Calculated properties

compound & symmetry & system & method & remark & result & measured \\
\hline
Ag2PuBr8 & C2/m & - & r2SCAN+rVV10 & - & maximum integrated spin magnetization within an atomic sphere 4.08 μ_B & - \\
epsilon-tantalum mononitride & P-62m & - & r2SCAN & - & shear modulus of elasticity 199.2 GPa; elastic modulus 497 GPa & Young's modulus 575.65 GPa (ε, 293 K) \\
C6H3CsN2O6 & P-1 & free carriers (electrons) & HSE06 with spin–orbit coupling & - & peak relaxation-time-normalized power factor at 300 K 7.9 ×10¹⁰ W/(m K² s); peak relaxation-time-normalized power factor at 600 K 8.3 ×10¹⁰ W/(m K² s); peak relaxation-time-normalized power factor at 900 K 6.9 ×10¹⁰ W/(m K² s) & - \\
Sc3YAl2N6 & P-3m1 & - & HSE06 & - & theoretical E_g^dir 2.166 eV & - \\
Sr2MnHfS5 & Cmc21 & evaluated at temperature T = 600 K & r2SCAN & - & median mean free path (MFP) of heat-conducting phonons 7.0 nm; median phonon group velocity (heat-carrying modes) 2.0 km s⁻¹; thermal-conductivity-weighted median phonon lifetime 3.6 ps & - \\
Mg4In5Sn2 & P2/m & - & r2SCAN & - & average volume per atom 24.1 Å³ per atom & - \\
ZrRhGa4 & Cmcm & - & r2SCAN & - & ħω_p (intraband, unscreened) 4.02 eV; lowest principal unscreened plasma frequency 2.81 eV; lowest bulk plasmon energy 15.09 eV; opaque-surface solar absorptance α_sol 41 %; visible light transmission (VLT) through a 10 nm film 17 %; width of the hyperbolic region 0.00 eV & - \\
Cu2MgSiSe3S & Cm & - & r2SCAN with spin–orbit coupling & - & undoped conductivity σ divided by scattering time τ at 900 K 0.00096 ×10¹⁸ per Ω m s & - \\
α-Al2O3 & R-3c & Y on Al's site next to a vacancy of Al & HSE06 & Y_Al–v_Al can rearrange into a lower defect & metastable trap level E_t − E_v (-1/-2) 1.99 eV; metastable trap depth E_c − E_t (-1/-2) 6.12 eV; metastable trap level E_t − E_v (-2/-3) 1.95 eV; metastable trap depth E_c − E_t (-2/-3) 6.15 eV & - \\
SrCuSF & P4/nmm & - & HSE06 & - & theoretical E_g^dir 2.826 eV & band gap 3.1 eV \\
L10 manganese aluminum & - & (201) face & r2SCAN & - & E_vac − E_F 4.33 eV & - \\
Co2SbAsTe2 & P21 & - & PBEsol & - & wavenumber of the lowest-lying optical phonon at the Brillouin zone centre (negative if imaginary) 93.25 cm⁻¹ & - \\
iron(II) pyrophosphate & P-1 & - & r2SCAN+U & - & C45 -9.3 GPa; C46 -6.3 GPa; C56 -8.4 GPa & - \\
In2Ga3AlAs6 & Pmm2 & - & PBEsol & - & wavenumber of the lowest-lying optical phonon at the Brillouin zone centre (negative if imaginary) 44.73 cm⁻¹; average κ_L at 300 K 14.78 W/m-K; directionally averaged lattice thermal conductivity at 300 K without isotope scattering 14.86 W/m-K & - \\
In7AlP4As4 & Pm & - & PBEsol & - & G_H 30.47 GPa; E_VRH 78.74 GPa; Hill-averaged Poisson ratio 0.292; Vickers hardness (empirical model) 4.601 GPa & - \\
Mo3CoPtN & P213 & - & r2SCAN & - & magnitude of the spin contribution to the cobalt magnetic moment in the presence of SOC 1.70 μ_B; total m_s (with SOC) 1.48 μB per formula unit & - \\
PdGeO4 & C2/m & nitrogen incorporated on the oxygen sublattice (N_O), 4i position, fractional coordinates 0.39, 0, 0.14 & r2SCAN+rVV10 with HSE06 band edges & - & no-phonon line energy for hole trapping by the defect in charge state -1 2.18 eV; structural relaxation energy after a defect of charge -1 captures a hole 0.53 eV; average phonon energy for hole capture in charge state -1 57 meV; lower limit on the Huang–Rhys factor for hole capture by a center of charge -1 9.2; classical nonradiative hole-trapping barrier (defect charge -1 before capture) 1.30 eV; luminescence band maximum for radiative capture of a hole by the defect with charge -1 1.65 eV & - \\
ErOF & R-3m & at 600 K & r2SCAN & - & wavenumber below which vibrational modes carry 50% of the heat current 71 cm⁻¹; wavenumber below which vibrational modes carry 90% of the heat current 220 cm⁻¹ & - \\
indium gallium zinc oxide & R3m & bismuth incorporated on the zinc sublattice (Bi_Zn) & DD-RSH-CAM & further charges may be stable & no-phonon line energy for electron trapping by the defect in charge state +2 2.30 eV; structural relaxation energy after a defect of charge +2 captures an electron 0.86 eV; average phonon energy for electron capture in charge state +2 67 meV; Huang–Rhys factor (lower bound) for electron capture in the +2 charge state 12.8; classical electron capture barrier for charge state +2 0.60 eV; emission peak energy for radiative electron capture in charge state +2 1.44 eV & - \\
Tl2WCl6 & I4/mmm & - & r2SCAN & - & average volume per atom 27.1 Å³ per atom & - \\
Co2Zn2SnGe & Cm & (2,2) superlattice & PBEsol & - & formation energy from the elements -0.10 eV atom⁻¹ & - \\
Cr2Te2Se & R-3m & - & r2SCAN+rVV10 & - & average QTAIM atomic volume of Cr 11.8 Å3; average QTAIM atomic volume of Te 35.0 Å3; average QTAIM atomic volume of Se 25.1 Å3 & - \\
MgCdSe2 & P3m1 & selenium vacancy (V_Se), Wyckoff site 1a, (x, y, z) = (0, 0, 0.63), atomic chemical potentials minimizing the defect formation energy & r2SCAN+rVV10 with HSE06 band edges & - & defect formation energy at the valence band maximum (q = +2) -0.75 eV; defect formation energy at the valence band maximum (q = +1) 0.77 eV; defect formation energy at the valence band maximum (q = 0) 1.31 eV; defect formation energy at the valence band maximum (q = -1) 4.07 eV; defect formation energy at the valence band maximum (q = -2) 6.80 eV & - \\
PdPtS2 & P42/m & - & HSE06 & - & theoretical smallest direct band-gap energy E_g,dir 0.86 eV & - \\
Y2MgPd3Ge4 & P-4m2 & - & r2SCAN & - & ε_1 at 633 nm -1.5; imaginary part of the dielectric function at 633 nm 15 & - \\
BeCd2SSe2 & Imm2 & - & PET-OMAD-S (machine-learned potential) & - & bulk modulus B 62 GPa & - \\
CeIr2 & Fd-3m & - & r2SCAN & - & formation energy from the elements -0.83 eV atom⁻¹ & - \\
Ca5CuIn4 & P4/mmm & - & r2SCAN & - & average volume per atom 27.1 Å³ per atom & - \\
RbTl5Cl6 & C2/m & - & HSE06 & - & theoretical smallest direct band-gap energy E_g,dir 3.59 eV; theoretical E_g (with SOC) 3.34 eV; theoretical direct band gap with SOC 3.35 eV & - \\
MnVO4 & C2/m & - & r2SCAN with spin–orbit coupling & - & orbital moment per Mn atom for M ∥ [0.20 0 1] -0.023 μ_B; orbital moment per V atom for M ∥ [0.20 0 1] -0.002 μ_B; μ_orb of V (spins ∥ b) -0.002 μ_B & - \\
NiCu3Ga & Cmcm & - & r2SCAN & - & nickel 3d occupation number per atom 9.0; E_F-referenced center of mass of the occupied Ni 3d partial DOS -1.61 eV; copper 3d occupation number per atom 9.7; E_F-referenced center of mass of the occupied Cu 3d partial DOS -3.28 eV; gallium 4s occupation number per atom 1.3; E_F-referenced center of mass of the occupied Ga 4s partial DOS -7.26 eV & - \\
BaSe2S & P-421m & - & r2SCAN+rVV10 & - & shear modulus of elasticity 22 GPa; elastic modulus 54 GPa & - \\